First-principles data

formula; symmetry; case; functional; remark; result; experimental value
Mn3(P2O7)2; P1; -; r2SCAN+U; -; "energy above hull 51 meV/atom; density 2.90 g/cm³"; -
CoP; Pnma; (011) surface; RPBE; -; adsorption energy of H by RPBE -0.08 eV; -
Y_Ni at the NiSi2(110)/Si(110) interface; -; 1.59×10¹⁴ per cm²; r2SCAN; "another sort of site lies lower; a lone dopant may differ; an idealized interface; this method failed its lab check"; "energy relative to the main interface site (in place of Si, in the interior of Si) 1.37 eV; energy relative to the main interface site (in place of Ni, in the interface) 0.00 eV; energy relative to the main interface site (in place of Si, in the first atomic layer of NiSi2) -1.47 eV; energy relative to the main interface site (in place of Ni, in the interior of NiSi2) 2.38 eV; energy relative to the main interface site (in place of Si, in the interior of NiSi2) -0.03 eV"; -
Mg4TiN4; P-1; (001) surface, ending in half a plane of Mg over N; r2SCAN; -; outer atoms move out from slab middle (Mg) 0.01 Å; -
α-Na2PtO3; C2/c; -; r2SCAN; -; distance to the next valence band 0.00 eV; -
MnFe4N5; Imm2, orthorhombic; u: 6.5, double counting: following, bands: r2scan, kelvin: 600; r2SCAN+DMFT at 600 K with U = 6.5 eV; -; magnetic ions' share of the states at the poorer edge of the gap by DMFT, taken as 0 if there is no gap or a wide band sets it 0.00 %; -
Sm3MnGaS7; P6_3, hexagonal; -; r2SCAN; -; "nearest neighbours (Ga–S) 2.24 Å; nearest neighbours (Mn–S) 2.52 Å; nearest neighbours (Sm–S) 2.81 Å"; -
RbPdNp2S4; Cmcm; 237Np Mössbauer spectrum; r2SCAN; -; isomer shift against NpAl2 (Np) 17 mm/s; -
Ba4Ti3O10; Fmm2, orthorhombic; at 300 K; r2SCAN; -; "frequency below which heat is carried in 100 nm grains (50%) 71 cm-1; frequency below which heat is carried in 100 nm grains (90%) 338 cm-1"; -
NaRb2N; C2, monoclinic; -; PBEsol; doubtful; mean distance from the Rb site to its first shell of neighbours 3.107 Å; -
Si2N2O (disilicon dinitride oxide); -; Ag_i diffusion, orthorhombic, q = +1; CCSD(T) embedded in RPA+; this method missed its lab check; migration barrier (along [0 0 1]) 0.75 eV; -
BClBrI; P21/m; at 2 GPa; HSE06+D3; -; lowest optical phonon at the zone centre (negative if imaginary) 29.61 cm⁻¹; -
Ba2LaPd4Sn3; C222, orthorhombic; Cs-for-Ba substitution (Cs_Ba), 1 in 6; MACE-MPA-0 (machine-learned potential); -; substitution energy 1.69 eV; -
MgCdGe2P4; I-4; -; r2SCAN; -; "largest Pockels coefficient 3.99 pm/V; largest n3r 117 pm/V; largest n3r over the permittivity along the field 9.91 pm/V"; -
Rb3LiCu2Br8; P-3m1, trigonal; -; r2SCAN+rVV10; -; site moments (Cu) 0.47 μB; -
tetragonal perovskite TiSnO3; P4mm; (100) surface, ending in SnO over TiO2, from the bulk band edges; r2SCAN; -; surface ionization energy 4.69 eV; -
Rb2LiNpS4; P2/m, monoclinic; -; r2SCAN+rVV10; -; "field gradient Vzz (Li) -0.045 ×10²¹ V/m²; field gradient's asymmetry (Li) 0.64; quadrupole coupling size (Li) 0.043 MHz; highest NQR line (Li) 0.023 MHz"; -
BaMg2MnSe4; Cmcm; -; r2SCAN+rVV10; -; distance to the next valence band of its spin 0.14 eV; -
VPd5Pt6; Cmmm, orthorhombic; -; r2SCAN; -; resistivity times mean free path along worst axis 11.0 ×10⁻¹⁶ Ω m²; -
SrGeO4H2; I-42d, tetragonal; -; r2SCAN; "has imaginary modes; without LO-TO splitting"; top optical phonon 1415 cm-1; -
AgCuGa2O4; P-6m2, hexagonal; -; r2SCAN; signs depend on the cell's orientation; electrons' part of the Pockels coefficient (r22) -0.30 pm/V; -
Rb6GeCl8; R-3; -; r2SCAN+rVV10; -; distance to the next valence band 0.91 eV; -
CaFe2O4-type strontium yttrate; -; -; HSE06; -; volume 14.6 Å³/atom; volume 14.58 Å³/atom (diffraction)
Li4InAsO6; C2, monoclinic; In-on-Li antisite defect (In_Li), site 2a at 0 0.67 0; HSE06; further charges may be stable; "transition level above valence band (+2/+1) 3.96 eV; transition level below conduction band (+2/+1) 0.93 eV"; -